Zn2SnO4 (zinc orthostannate) in R-3, rhombohedral
functional: HSE06
calculated lowest direct bandgap: 2.86 eV

AuPtY2 in Amm2, orthorhombic
functional: PET-OMAD-S (machine-learned potential)
lowest zone-center optical phonon frequency (negative if imaginary): 72.61 1/cm

C9H14Br2O2 in P-1, triclinic
functional: r²SCAN+rVV10
B/G: 1.65
vl: 3.20 km/s
transverse wave speed cT: 1.85 km/s
average sound velocity: 2.06 km/s
Debye temperature TD: 288 K
lower limit of lattice thermal conductivity: 0.85 W/(m·K)

ZrPdSn in F-43m
functional: DD-r²SCANH with spin-orbit coupling
difference between the lowest direct and fundamental band gaps (E_dir − Eg) in DD-r2SCANH: 0.69 eV

Na4BeC12H4(BH4) in P3m1, trigonal
functional: r²SCAN+rVV10
mean atomic volume: 9.7 Å^3/atom

orthorhombic zinc silicon nitride in Pna2_1, orthorhombic, positive charge carriers (holes)
functional: r²SCAN+SOC
Seebeck coefficient α for a doping density of 1e+18/cm³ at 600 K: 783 μV K⁻¹
Seebeck coefficient α for a doping density of 1e+19/cm³ at 600 K: 585 μV K⁻¹
Seebeck coefficient α for a doping density of 1e+20/cm³ at 600 K: 387 μV K⁻¹
Seebeck coefficient α for a doping density of 1e+21/cm³ at 600 K: 196 μV K⁻¹

KCdZn2(BO3)2F in P-31c
functional: r2SCAN
electron mass m* in the basal (ab) plane: 0.44 m₀
electron effective mass me* along the c direction: 0.56 m₀

CdMgSSe in P3m1, trigonal, under biaxial strain of -1.5% in the (0001) plane
functional: r2SCAN
strain along the (0001) plane normal: 1.307 %

RhCuCsBr6 in C2, monoclinic
functional: r²SCAN+rVV10
on-site magnetic moment m_Cu: 0.52 Bohr magnetons
on-site magnetic moment m_Rh: 0.03 Bohr magnetons

CrSbSe3 (chromium antimony triselenide) in Pnma, orthorhombic
functional: r²SCAN+rVV10
TC: 142 K
mean-field ordering temperature: 283 K
Curie–Weiss temperature: 283 K
magnon band width: 75 meV
Dsw: 92 meV Å²
exchange stiffness: 0.94 pJ/m
measured: Curie temperature = 71 K (from Arrott plots of the magnetisation, on a single crystal)

Tm3B5O12 in Pmna, C on O's site, site 4g at 0.25 0.34 0.25
functional: r²SCAN with HSE06 band edges
remark: further charges may be stable; 4f levels left out
(+2/+4) charge transition level above the VBM: 1.74 eV
(+2/+4) charge transition level below the CBM: 5.43 eV
(+1/+2) charge transition level above the VBM: 2.06 eV
(+1/+2) charge transition level below the CBM: 5.11 eV
(0/+1) charge transition level above the VBM: 2.64 eV
donor ionization energy (0/+1): 4.53 eV

InTaTeO5(TeO3) in Pca21
functional: r2SCAN
magnitude of the Ta quadrupole coupling constant: 1905 MHz
highest zero-field quadrupole resonance frequency of the Ta nuclei: 408 MHz

Ir2MgLa2 in Immm, orthorhombic
functional: r2SCAN
remark: metallic, and in good metals electrons carry most of the heat
B/G: 5.09
vl: 3.45 km/s
transverse wave speed cT: 1.36 km/s
average sound velocity: 1.54 km/s
Debye temperature TD: 161 K
lower limit of lattice thermal conductivity: 0.42 W/(m·K)

YNb3S6 in P63/mcm
functional: r²SCAN+SOC
remark: The undoped crystal's own electrons and holes change the coefficient by 10 μV/K or more up to 10¹⁸ per cm³ at 600 K and up to 10¹⁹ at 900 K, and the second set's often at heavier doping and lower temperature too. Those values hang on the gap, and on giving electrons and holes the same relaxation time. r2SCAN usually makes a gap too narrow. HSE06 gives these bands a gap of 0.85 eV
Seebeck tensor component Saa at 900 K without doping: 31 μV K⁻¹

CsHgAlF6 in P312, neutral F interstitial, 27-atom cell, from the pure elements
functional: r²SCAN+D3(BJ)-ATM
remark: doubtful: it includes the strain energy of another functional's geometry
formation enthalpy: 0.18 eV

PdMgSr3O6 in R-3c, rhombohedral
functional: r2SCAN
average volume of strontium atoms by Bader partitioning: 15.9 Å³
average volume of magnesium atoms by Bader partitioning: 5.1 Å³
average volume of palladium atoms by Bader partitioning: 10.5 Å³
average volume of oxygen atoms by Bader partitioning: 14.0 Å³

HgMgS2 in Cm, monoclinic, under biaxial strain of +1% in the (001) plane
functional: r2SCAN
mean atomic volume: 24.4 Å^3/atom

Ga2MgTe4 in P-42m, tetragonal, absolute temperature 300 K
functional: r²SCAN+rVV10
lattice thermal conductivity: 5.7 W/(m·K)
isotopically pure κph: 5.9 W/(m·K)
lattice thermal conductivity κL for 100 nm grains: 3.4 W/(m·K)
thermal diffusivity of the lattice: 4.6 mm²/s
volumetric heat capacity at constant volume: 1.24 MJ/(m³ K)
Cv-weighted anharmonic phonon linewidth as % of frequency: 0.80

Cu5Y in F-43m, cubic
functional: r2SCAN
n(Y 4d) per atom summed over filled states: 2.6
band center ε_4d − EF of occupied Y states: -2.70 eV
n(Cu 3d) per atom summed over filled states: 9.7
band center ε_3d − EF of occupied Cu states: -3.09 eV

Cu3Ca2Ge2 in C2/m, monoclinic
functional: r2SCAN
C44: 39.5 GPa
C55: 27.2 GPa
C66: 42.7 GPa
C15: 1.1 GPa
C25: -13.0 GPa
C35: -0.4 GPa

monoclinic Cu2SiS3 in Cc, monoclinic
functional: r2SCAN
net magnetization: 0.00 Bohr magnetons per atom

PaLaRa2O6 in C2/m, monoclinic
functional: r²SCAN shifted to the HSE06 gap+SOC
refractive index at 589 nm for light polarized along b: 1.98
refractive index (589 nm, nearly ⊥ bc plane): 1.98
RI at 589 nm (5° from the c axis): 1.99

theta-aluminum oxide in C2/m, monoclinic, Ga(Al)-V(O) pair
functional: r2SCAN
remark: Ga_Al–v_O(+2) has rearranged away from the named sites
(0/+2) charge transition level above the VBM: 1.75 eV

K2TeBr4I2 in C2/m, monoclinic, point defect I(Te)^0, pure-element reservoirs, 36-atom supercell
functional: r²SCAN+rVV10
formation enthalpy: 2.38 eV

cubic gallium nitride
functional: the relaxation of a second structure type (r²SCAN)
DFT energy gap change upon transition to the B1 (rock-salt) phase: -1.01 eV
volume difference of the rock-salt polymorph relative to the original structure: -17.6 %

Rb3KPd2As2 in Pm
functional: r²SCAN+rVV10
Vzz(K): -1.14 ×10²¹ V/m²
EFG asymmetry (K): 0.12
magnitude of the K quadrupole coupling constant: 1.66 MHz
highest zero-field quadrupole resonance frequency of the K nuclei: 0.832 MHz

zinc-blende cadmium telluride, As(Te)-V(Te) pair
functional: HSE06
remark: the host may rearrange around As_Te(+1)
binding energy (positive = bound) for Fermi energy at the valence band edge: 0.24 eV

Ni2MgAs2 in C2/m, monoclinic
functional: r2SCAN
remark: metallic, and in good metals electrons carry most of the heat
B/G: 3.22
vl: 4.94 km/s
transverse wave speed cT: 2.32 km/s
average sound velocity: 2.61 km/s
Debye temperature TD: 312 K
lower limit of lattice thermal conductivity: 0.86 W/(m·K)

GaCo2FeN in P4/mmm, tetragonal
functional: r2SCAN
n(Fe 3d) per atom summed over filled states: 6.7
band center ε_3d − EF of occupied Fe states: -2.80 eV
n(Co 3d) per atom summed over filled states: 7.8
band center ε_3d − EF of occupied Co states: -2.02 eV
n(Ga 4s) per atom summed over filled states: 1.3
band center ε_4s − EF of occupied Ga states: -7.90 eV

ZnCo2Nb in Fm-3m, cubic
functional: r2SCAN
interband contribution to ε2 at 3 eV: 24
interband contribution to ε2 at 5 eV: 7.9

Sc4SiSe2S in P2/m, monoclinic
functional: r2SCAN
nearest-neighbour bond length d(Sc–Si): 2.61 Å
nearest-neighbour bond length d(Sc–S): 2.64 Å
nearest-neighbour bond length d(Sc–Se): 2.76 Å

tetragonal K2HgO2(001) covered by hexagonal ZnO(11-20)
functional: r²SCAN+rVV10
work of separation (WoS): 0.850 J/m2
shortest nearest-neighbor distance across the interface: 2.22 Å
interface dipole potential step ΔV: 4.19 eV